La4SnBi2 (I-42d) by r2SCAN+rVV10 -> energy above hull 7 meV/atom, cohesive energy 4.71 eV/atom, states at Fermi level 0.78 per eV per atom, unenhanced Sommerfeld coefficient 12.95 mJ/(mol K²), density 7.63 g/cm³, formation energy with spin-orbit coupling -1.061 eV/atom
Co₃Al₂Ga (P3̄m1, trigonal) by DFT-PBEsol -> mean linear thermal expansion coefficient at 300 K 9.855 10⁻⁶/K, mean Grüneisen parameter at 300 K 1.782, heat capacity at constant pressure at 300 K 135.90 J/(mol K), entropy at 298.15 K 143.34 J/(mol K)
AgAl3As2Se2 (P-4m2) by DFT-PBEsol -> lowest optical phonon at the zone centre (negative if imaginary) 36.60 cm⁻¹, mean linear thermal expansion coefficient at 300 K 3.965 10⁻⁶/K, mean Grüneisen parameter at 300 K 0.495, heat capacity at constant pressure at 300 K 181.44 J/(mol K), entropy at 298.15 K 263.12 J/(mol K)
FeCo₇ (R3̄m, rhombohedral) by DFT-r2SCAN -> energy above hull 7 meV/atom, cohesive energy 4.77 eV/atom, states at Fermi level 0.85 per eV per atom, unenhanced Sommerfeld coefficient 16.08 mJ/(mol K²), density 8.79 g/cm³
CuGa₈ (I4/mmm, tetragonal) by DFT-r2SCAN -> energy above hull 161 meV/atom, cohesive energy 2.83 eV/atom, states at Fermi level 0.30 per eV per atom, unenhanced Sommerfeld coefficient 6.39 mJ/(mol K²), density 6.87 g/cm³
VCr₂C₂ (Cmcm, orthorhombic) by DFT-r2SCAN -> energy above hull 79 meV/atom, states at Fermi level 0.60 per eV per atom, unenhanced Sommerfeld coefficient 7.05 mJ/(mol K²), density 6.18 g/cm³
Pt₂Ni (I4/mmm, tetragonal), (001) facet, 11.0 Å slab by PBEsol+DMFT -> electronic heat capacity coefficient γ 19.413 mJ/(mol K²)
LaRhSi₃ (I4mm, tetragonal) by DFT-r2SCAN -> energy above hull 0.0 meV/atom, cohesive energy 5.54 eV/atom, states at Fermi level 0.36 per eV per atom, unenhanced Sommerfeld coefficient 4.20 mJ/(mol K²), density 6.01 g/cm³; vs measured: Sommerfeld coefficient 6.05 mJ/(mol K²) (at a low temperature, from the heat capacity, on a polycrystal)
scheelite-type barium molybdate (BaMoO4) by first-order quasi-harmonic phonons in HSE06 (with r2SCAN's k-mesh correction) -> mean linear thermal expansion at 300 K by HSE06 14.1 10⁻⁶/K, mean linear thermal expansion from 300 to 1000 K by HSE06 14.9 10⁻⁶/K, mean Grüneisen parameter at 300 K by HSE06 1.29, thermal pressure coefficient at 300 K by HSE06 2.43 MPa/K, Reuss bulk modulus at 300 K by HSE06 54.9 GPa, heat capacity at constant pressure at 300 K by HSE06 117.0 J/(mol K); vs measured: linear thermal expansion coefficient 8.53 10⁻⁶/K (powder, 298 to 1273 K, high-temperature X-ray diffraction), bulk modulus 56 GPa (scheelite, high-pressure synchrotron powder X-ray diffraction), heat capacity 118.4 J/(mol K) (298.15 K, low-temperature calorimetry)
distrontium cuprate (Sr2CuO3) (Immm, orthorhombic), (001) biaxial strain, ε = +1.2% by PBEsol+DMFT -> electronic heat capacity coefficient γ 2.568 mJ/(mol K²)
Co₈N (Fm3̄m, cubic), (111) facet, 4.1 Å slab by PBEsol+DMFT -> electronic heat capacity coefficient γ 239.04 mJ/(mol K²)
TaWMo₂ (Immm, orthorhombic), (010) facet, 6.7 Å slab by PBEsol+DMFT -> electronic heat capacity coefficient γ 13.116 mJ/(mol K²)